r2SCAN+U run on orthorhombic YNiO3 finished: mean Bader atomic volume of yttrium = 11.8 Å3, mean Bader atomic volume of nickel = 7.3 Å3, mean Bader atomic volume of oxygen = 11.3 Å3
DFT (r2SCAN) run on Cu2CdSiSe4 (I-42m) (remark: signs depend on the cell's orientation) finished: piezoelectric constant d14 = -5.2 pC/N, piezoelectric constant d36 = -2.0 pC/N
DFT (r2SCAN) run on Na2BeS2 (Ibam) finished: E(VB) − E(VB−1) = 0.19 eV
hybrid DFT (HSE06) run on In2Ga3P4Sb (Cm), lattice parameters set to In2Al3P4Sb values finished: theoretical band-gap energy = 1.4 eV
DFT-LDA run on L10 FePt (P4/mmm) finished: magnetic moment per atom = 1.5 μB/atom; vs experiment: net moment = 1.7 μB/atom
DFT (r2SCAN) run on Ti10PtSb5 (I422) finished: R at λ = 450 nm = 42 %, R at λ = 550 nm = 40 %, R at λ = 633 nm = 49 %, R at λ = 650 nm = 51 %
DFT (r2SCAN) run on TiRuO4 (Cmmm) finished: number of 3d electrons per titanium atom in filled states = 1.9, barycentre of the filled part of the Ti 3d band referenced to the Fermi energy = -5.16 eV, number of 4d electrons per ruthenium atom in filled states = 5.8, barycentre of the filled part of the Ru 4d band referenced to the Fermi energy = -3.81 eV, number of 2p electrons per oxygen atom in filled states = 4.9, barycentre of the filled part of the O 2p band referenced to the Fermi energy = -4.71 eV
DFT (r2SCAN) run on Sr2YF7 (R-3) finished: magnetic moment per atom = 0.0 μB/atom
DFT (r2SCAN) run on InNpO4 (Cmmm) finished: magnetic moment per atom = 0.0 μB/atom
r2SCAN+rVV10 run on C15H11I2MnN3 (C2/c) finished: magnetic moment per atom = 0.0 μB/atom
DFT (r2SCAN) run on Hf2CN (Pmma) finished: volume = 12 A^3/atom
DFT (r2SCAN) run on Li2Ti2Pt2GaAl (P-4m2) finished: volume = 14 A^3/atom
an optimally tuned hybrid with spin-orbit coupling run on YAl2N3 (Cmc21) finished: theoretical band-gap energy = 3.9 eV
DFT (r2SCAN) run on InGaAl2O6 (C2/c) finished: α_e = 1.77, stabilisation energy of the electron polaron = 117 meV, m*_pol (electron) = 0.49 m₀, α_h = 4.11, binding energy of the hole polaron = 287 meV, averaged LO-phonon energy E_LO = 64 meV
r2SCAN+rVV10 run on Na8As2Se (C2/m) finished: density-of-states mass of conduction electrons = 0.13 m₀, conduction band effective density of states N_c at 300 K = 1.2e+18 cm^-3, spacing of the two lowest CBs = 1.87 eV, m_h* = 0.88 m₀, hole density-of-states effective mass = 1.9 m₀, effective valence band density of states (300 K) = 6.5e+19 cm^-3
DFT (r2SCAN) run on SrCa4Pd5 (P4/mmm) finished: real part ε_1 of the complex permittivity for 633 nm light = -12, imaginary part of the dielectric constant at a wavelength of 633 nm = 9.0